When GdK$_2$O$_8$RbV$_2$ (space group P$\bar{3}$m1) is calculated with DFT (r2SCAN), the D$_{calc}$ is 3.86 g/cm³, the energy relative to the most stable decomposition products is 2 meV per atom and the atomisation energy per atom is 5.53 eV per atom.
We ran AM05 on AlAs$_4$Ga$_6$P$_3$ (space group R3m) and found that its hole effective mass m$_h$* harmonically averaged over directions is 0.176 mₑ.
When fcc Hf is calculated with DFT (PBEsol), the volume per atom is 21.5 Å³ per atom. In experiments on Hf (P63/mmc), the volume is 22.35 Å³/atom (diffraction).
When LBO (LiB3O5) (space group Pna21) is calculated with hybrid DFT (HSE06), the calculated direct gap E$_g$^dir is 8.32 eV, the D$_{calc}$ is 2.47 g/cm³ and the energy relative to the most stable decomposition products is 2 meV per atom. In the lab, it shows a band gap of 7.75 eV (298 K, direct) and a density of 2.478 g/cm³ (single crystal).